Simulation summary

Ba4SrH4(CN2)3 [No. 12] / an estimate of Ce³⁺'s light (PBEsol ΔSCF and a learned potential's force constants) / estimated ΔE_Stokes(Ce³⁺) 0.34 eV / est. emission FWHM per band (Ce³⁺ doublet, 300 K) 239 meV
barium aluminum selenide BaAl2Se4 [No. 66] / an estimate of Ce³⁺'s light (r2SCAN+U ΔSCF and a learned potential's force constants) / estimated ΔE_Stokes(Ce³⁺) 0.04 eV / est. emission FWHM per band (Ce³⁺ doublet, 300 K) 75 meV
YOI [No. 129] / an estimate of Ce³⁺'s light (r2SCAN+U ΔSCF and a learned potential's force constants) / estimated ΔE_Stokes(Ce³⁺) 0.14 eV / est. emission FWHM per band (Ce³⁺ doublet, 300 K) 152 meV